DFT results

Compound	Symmetry	Theory	Vibrational entropy at 50 K [J/(mol K)]	Vibrational entropy at 100 K [J/(mol K)]	Vibrational entropy at 200 K [J/(mol K)]	Vibrational entropy at 298 K [J/(mol K)]	Vibrational entropy at 600 K [J/(mol K)]	Vibrational entropy at 1000 K [J/(mol K)]	experiment
C$_2$H$_{10}$As$_2$N$_2$O$_4$	C2/c	r2SCAN+rVV10	34	84	170	242	420	598	-
CsCl-type MnV	-	DFT (r2SCAN)	1.6	10.8	33.6	50.8	83.8	109.0	-
FePrGe$_3$	I4mm	DFT (r2SCAN)	19.5	63.5	132.0	178.0	262.5	325.5	-
Hf$_3$CeO$_8$	P-1	DFT (r2SCAN)	18	64	161	245	427	574	-
Pd$_2$Nb	Immm	DFT (r2SCAN)	8.4	33.6	75.6	103.2	154.5	192.3	-
Ba$_7$TiB$_6$O$_{18}$	R-3	DFT (r2SCAN)	80	227	493	694	1136	1507	-
patronite VS$_4$	-	r2SCAN+rVV10	12.5	37.0	86.5	126.0	205.5	267.5	-
NdSBr	P2$_1$/c	r2SCAN+rVV10	17.1	45.0	86.4	114.0	164.7	202.5	-
SnS$_2$	R-3m	r2SCAN+rVV10	9.9	27.6	62.4	88.2	137.7	175.5	SnS2 (hexagonal, P-3m1): standard entropy 87.4 J/(mol K) (298.15 K)
MgAgAs-type SnAuHo	-	DFT (r2SCAN)	18.9	53.1	99.0	127.8	179.4	217.5	-
Ba2LaMnSe5	Cmc21	r2SCAN+rVV10	66.6	167.4	304.2	389.7	543.6	657.9	-
trirutile-type TiLi$_2$F$_6$	-	DFT (r2SCAN)	9.0	42.3	121.5	188.1	327.6	437.4	-
α-MoNiO$_4$	C2/m	r2SCAN+U	5.4	24.0	70.8	110.4	198.0	270.0	standard entropy 29.5 cal/(mol K) (298 K)
InAsTe$_3$	P2$_1$/m	r2SCAN+rVV10	45.5	106.5	184.5	233.0	319.0	382.5	-
alpha-PbO2-type TiO$_2$	-	DFT (r2SCAN)	1.2	7.5	27.6	47.1	91.2	127.2	standard entropy 46.5 J/(mol K) (polycrystal, 298.15 K, relaxation calorimetry)
Ag3FeV2O8	C2/c	r2SCAN+U	53	130	263	365	577	748	-
CaZnCo2F8	Cmmm	r2SCAN+U	23	83	205	302	496	644	-
CsBr$_3$	Pnma	r2SCAN+rVV10	57.2	110.4	174.0	212.8	282.0	332.8	-
RuNa$_3$H$_7$	P4$_2$/mnm	DFT (r2SCAN)	18	56	121	174	296	410	-
Cu$_2$CaSrF$_8$	I-4	DFT (r2SCAN)	31	98	227	324	517	667	-
CdMgTeSe	R3m	r2SCAN+rVV10	29.6	67.6	124.0	161.2	229.2	279.6	-
ilmenite-type LiNbO3	R-3	DFT (r2SCAN)	4.5	20.0	58.0	92.0	166.5	227.0	LiNbO3 (hexagonal, R3c): standard entropy 85.4 J/(mol K) (298 K)
beta-FeNaO$_2$	-	r2SCAN+U	5.6	21.6	56.4	85.2	146.4	195.2	standard entropy 88.3 J/(mol K) (orthorhombic, 298 K)
perovskite CeSrO$_3$	-	DFT (r2SCAN)	11.5	39.0	92.5	133.5	214.0	276.0	-
Cr$_2$Na$_2$O$_7$	P-1	DFT (r2SCAN)	32	90	189	264	422	553	standard entropy 277 J/(mol K) (298 K)
CuYSe$_2$	C2/m	DFT (r2SCAN)	18.4	56.4	114.0	151.6	220.0	270.4	-
HgC$_4$N$_3$H$_5$Cl$_2$	P2$_1$/m	r2SCAN+rVV10	42	99	183	248	400	544	-
Pt$_4$PdS$_8$	R-3m	DFT (r2SCAN)	40	117	264	373	586	750	-
NbLuSr$_2$O$_6$ double perovskite	-	DFT (r2SCAN)	18	67	162	238	393	516	-
ordered Cd$_{0.5}$Zn$_{0.5}$S	I-42d	DFT (r2SCAN)	9.2	23.6	48.0	65.4	98.8	123.8	-
In4AsP3	Amm2	r2SCAN+rVV10	39.2	99.2	196.8	266.4	399.2	500.0	-
defect chalcopyrite Ga$_2$MnS$_4$	-	DFT (r2SCAN)	20.3	63.0	141.4	200.2	315.0	402.5	-